Computed values

C18H15NO2 (space group P2_1, No. 4) was studied in HSE06+D3, where its lattice parameter along the a axis equals 10.44 Å, its lattice parameter b equals 6.073 Å, its c equals 10.63 Å, its density equals 1.370 g/cm³, its average nearest-neighbor distance equals 1.164 Å and its ∠(a, c) of the conventional cell equals 94.16 °. When it is measured, a = 10.494, b = 6.123, c = 10.705 Å (single crystal, 193 K, single-crystal XRD, on the paper's own axes).